orthorhombic CrTiBr5 (space group Immm, No. 71)
functional: DFT-HSE06
remark: doubtful: it includes the strain energy of another functional's geometry
heat of formation: -1.17 eV atom⁻¹

H2Ca2O3 (space group P-3m1)
functional: rev-vdW-DF2
volume: 12.0 Å^3/atom

hexagonal Y3FeMg5 (space group P-62m, No. 189)
functional: DFT-PBEsol
remark: not the ground state
Hill-averaged shear modulus GH: 17.80 GPa
VRH Young's modulus: 47.34 GPa
elastic stiffness constant C11: 61.17 GPa
elastic stiffness constant C12: 35.95 GPa
elastic stiffness constant C13: 42.30 GPa
elastic stiffness constant C33: 54.72 GPa

In4GaBr5 (space group I4/m)
functional: r2SCAN+rVV10
volume: 33.7 Å^3/atom

rhombohedral SrNi2TeO6 (space group R3, No. 146)
functional: r2SCAN+U shifted to the HSE06 gap
no(589 nm): 2.05
refractive index along the c axis at 589 nm: 2.06

orthorhombic La3VO6 (space group Cmc2_1, No. 36)
functional: r2SCAN+U
phonon mean free path at 50% cumulative lattice thermal conductivity at 300 K (BTE, r2SCAN+U): 34.6 nm
four-phonon scattering fraction for heat-carrying modes at 300 K from the Boltzmann transport equation with r2SCAN+U: 7.8 %

trigonal SrCa2O3 (space group P-3m1, No. 164)
functional: DFT (LDA)
lowest optical-branch frequency at the BZ center (negative for an imaginary mode): 124.0 cm^-1
average ε∞: 3.902
direction-averaged n(0): 1.975
birefringence n∥ − n⊥ relative to the optic axis: 0.002

CuAl3P2Se2 (space group P-4m2), C on P's site, in the growth that favours it most
functional: r2SCAN with HSE06 band edges
formation energy at the VBM for charge state 0: 1.97 eV
formation energy at the VBM for charge state -1: 2.15 eV

Rh2GeAs (space group Pmc21)
functional: DFT-r2SCAN
mean atoms-in-molecules (AIM) charge on Rh: -0.26 e
mean atoms-in-molecules (AIM) charge on Ge: 0.46 e
mean atoms-in-molecules (AIM) charge on As: 0.07 e

monoclinic YCrO3 (space group C2/c, No. 15)
functional: r2SCAN+U
electron effective mass: 1.20 mₑ

ThNiSn (space group F-43m), (100) surface
functional: HSE06, as a correction to r2SCAN+rVV10
surface ionisation potential at the HSE06 level: 4.20 eV
HSE06 electron affinity of the most stable surface: 3.65 eV

tetragonal In3GaAs3Bi (space group P4/mmm, No. 123)
functional: DFT (LDA)
remark: doubtful
imaginary refractive index (589 nm): 5.689

double perovskite Ba2ScSbO6
functional: DFT-HSE06
calculated minimum direct energy gap: 5.40 eV
calculated band gap in the presence of spin-orbit coupling: 5.34 eV
measured: band gap = 4.2 eV (powder, diffuse reflectance)

tetragonal Co4Pt20SiP3 (space group P4/mmm, No. 123)
functional: DFT-r2SCAN
magnetic moment: 0.00 μB per atom

Ba3SnP3 (space group P21/c), electrons
functional: HSE06 + spin-orbit coupling
thermoelectric power at 900 K and a carrier density of 1e+18 cm⁻³: -688 μV/K
thermoelectric power at 900 K and a carrier density of 1e+19 cm⁻³: -497 μV/K
thermoelectric power at 900 K and a carrier density of 1e+20 cm⁻³: -302 μV/K
thermoelectric power at 900 K and a carrier density of 1e+21 cm⁻³: -124 μV/K

monoclinic IrSiS (space group P2_1/c, No. 14)
functional: DFT-r2SCAN
dE_g/dT due to thermal expansion at 300 K: 0.01 meV/K
lattice expansion contribution to the zero-point renormalization of the band gap: 0.00 meV
ΔEg(300 K) from thermal expansion (incl. zero-point): 2 meV